Computed values

When tellurium dioxide in P2_1/c is calculated with hybrid DFT (HSE06), the calculated E_g (direct) is 3.34 eV. In the lab, TeO2 (alpha-TeO2 (paratellurite), P41212) shows a smallest direct gap of 3.79 eV (powder, diffuse reflectance spectroscopy).